According to r2SCAN, LiBaPb3 [I4mm] has a magnetic moment per atom of 0.0 μB/atom.
According to r2SCAN, VTiSi4 [F222] has an E_f of -0.5 eV per atom.
According to linear response in PBEsol, NaSn2 [P6/mmm] has an electron-phonon coupling strength of 0.69.
At the r2SCAN+rVV10 level, PdSn2S2 [R-3] shows a magnetic moment per atom of 0.0 μB/atom.
At the Boltzmann equation in PET-MAD, on a structure that the potential relaxed and DFT didn't level, BiSbO3 [Pna21] (temperature: 300) shows a direction-averaged lattice thermal conductivity at 300 K from the phonon BTE with a machine-learning interatomic potential of 1.18 W/mK, a MLIP-BTE lattice thermal conductivity κL in the best-conducting direction at 300 K of 1.48 W/mK, a smallest principal value of the MLIP-based BTE lattice thermal conductivity tensor at 300 K of 0.77 W/mK, a ratio of maximum to minimum directional lattice thermal conductivity at 300 K from the Boltzmann transport equation with a machine learning interatomic potential of 1.92, an isotopically pure mean κL at 300 K (MLIP, BTE) of 1.18 W/mK and a mean relative phonon linewidth at 300 K (BTE, machine-learning potential) of 4.2 %.
At the r2SCAN+rVV10 level, HgIF [P4/nmm] shows a mass per unit volume of 6.62 g/cm³, an energy relative to the most stable decomposition products of 105 meV per atom and a crystal binding energy relative to isolated atoms of 1.92 eV per atom.
At the r2SCAN level, LiZnP [P63mc] shows a mean atomic volume of 15 Å³ per atom. Experiment gives LiZnP (F-43m) a volume of 16.08 Å³/atom (diffraction).
According to r2SCAN, Ca(PF6)F [P-1] has a mass per unit volume of 3.19 g/cm³, an energy relative to the most stable decomposition products of -19 meV per atom and a crystal binding energy relative to isolated atoms of 4.59 eV per atom.